Simulation summary

Task: estimate the r²SCAN+U result for the cesium neptunium tungsten oxide CsNpWO6 in No. 74.
Answer: theoretical band gap 1.41 eV

Task: estimate the hybrid DFT (HSE06) result for ordered Ba0.875Sr0.125Ga4O7 in No. 5.
Answer: theoretical band gap 4.24 eV

Q: What does hybrid DFT (HSE06) give for ordered YSb0.5As0.5 in No. 194?
A: The theoretical band gap is 0.00 eV.

Q: What does DFT (r2SCAN) give for the silver manganese oxide AgMn4O8 in No. 87?
A: The theoretical band gap is 0.00 eV.

Task: estimate the DD-RSH-CAM with spin-orbit coupling result for the cesium tin oxide Cs2Sn2O3 in No. 62.
Answer: theoretical band gap 4.50 eV

Task: estimate the PBEsol+DMFT result for intermetallic Hf2MnFe3 in No. 166.
Answer: theoretical band gap 0.00 eV

Task: estimate the hybrid DFT (HSE06) result for vanadium hemicarbide (V2C) in No. 166 (keeping the Mo2C lattice).
Answer: theoretical band gap 0.00 eV
In the lab, unstrained VC0.5 (alloy, orthorhombic, Pbcn) shows a band gap of 0 eV (a metal, no gap).

Q: What does hybrid DFT (HSE06) give for the cadmium indium bismuth telluride CdInBiTe in No. 160 (keeping the CdInSbTe lattice)?
A: The theoretical band gap is 0.00 eV.

Q: What does SCAN give for ordered Cs0.5Rb0.5NaCdO2 in No. 5 (-2.4% isotropic strain within the (001) plane)?
A: The theoretical band gap is 1.77 eV.

Task: estimate the hybrid DFT (HSE06) result for K2Tl3NpS6 in C2/m.
Answer: theoretical band gap 1.70 eV

Q: What does PBEsol+SOC give for WCu4Al3 in I4/mmm?
A: The theoretical band gap is 0.00 eV.

Task: estimate the hybrid DFT (HSE06) result for chalcopyrite copper gallium ditelluride.
Answer: theoretical band gap 1.33 eV
In experiments on it, the band gap is 1.23 eV (chalcopyrite).

Task: estimate the hybrid DFT (HSE06) result for Co2ZrLaSiGe in No. 10 (1/1 superlattice).
Answer: theoretical band gap 0.00 eV

Task: estimate the hybrid DFT (HSE06) result for cupric sulfide (CuS) in No. 216 (remark: doubtful: it relaxed to a cell whose proportions differ from the given one's by over 8%).
Answer: theoretical band gap 0.00 eV

Q: What does DFT (r2SCAN) give for HoPmO2Te in No. 11 (remark: 4f levels left out)?
A: The theoretical band gap is 2.08 eV.

Q: What does DFT (PBEsol) give for spinel nickel orthogermanate?
A: The theoretical band gap is 0.62 eV.

Q: What does hybrid DFT (HSE06) give for the silver bismuth fluoride Ag5BiF8 in No. 119?
A: The theoretical band gap is 3.06 eV.

Q: What does v2-sregTM give for a (10-10)-oriented surface of intermetallic HgBi2 in No. 164 (3.9 Å thin film)?
A: The theoretical band gap is 0.00 eV.

Q: What does hybrid DFT (HSE06) give for L12 SnNi3 (+3% isotropic strain within the (001) plane)?
A: The theoretical band gap is 0.00 eV.
Measurements on unstrained SnNi3 (P63/mmc) find a band gap of 0 eV (a metal, no gap).

Task: estimate the DFT (r2SCAN) result for KNa5H6 in C2/m.
Answer: theoretical band gap 3.97 eV

Task: estimate the r²SCAN+rVV10 result for chalcopyrite silver gallium diselenide in No. 122.
Answer: theoretical band gap 0.85 eV
When AgGaSe2 (I-42d) is measured, the band gap is 1.8 eV (chalcopyrite, 298 K).

Q: What does hybrid DFT (HSE06) give for the calcium manganese oxide CaMn2O5 in No. 59?
A: The theoretical band gap is 1.50 eV.

Q: What does DFT (r2SCAN) give for GePN3 in Cc?
A: The theoretical band gap is 4.36 eV.

Q: What does hybrid DFT (HSE06) give for the manganese gallium chloride Mn3Ga2Cl8 in No. 12?
A: The theoretical band gap is 4.37 eV.

Q: What does r²SCAN+D3(BJ)-ATM give for a (11-20)-oriented surface of V3PO7 in No. 160 (12.0 Å thin film)?
A: The theoretical band gap is 0.53 eV.

Task: estimate the hybrid DFT (HSE06) result for the magnesium bismuth nitride Mg2BiN in No. 166.
Answer: theoretical band gap 0.00 eV

Task: estimate the hybrid DFT (HSE06) result for Ca2LaSe3 in C2/m.
Answer: theoretical band gap 0.00 eV

Task: estimate the hybrid DFT (HSE06) result for Cs2ZrI4Br2 in C2/m.
Answer: theoretical band gap 2.87 eV

Task: estimate the hybrid DFT (HSE06) result for the lithium terbium zirconium sulfide Li3Tb3ZrS8 in No. 166 (remark: 4f levels left out).
Answer: theoretical band gap 2.43 eV

Task: estimate the DFT (r2SCAN) result for AuSc3O6 in P-1.
Answer: theoretical band gap 2.21 eV

Q: What does DFT (PBEsol) give for intermetallic RuCuAl in No. 63?
A: The theoretical band gap is 0.00 eV.

Task: estimate the PBEsol+DMFT result for niobium(II) oxide (NbO) in No. 221.
Answer: theoretical band gap 0.00 eV
When NbO (Pm-3m) is measured, the band gap is 0 eV (a metal, no gap).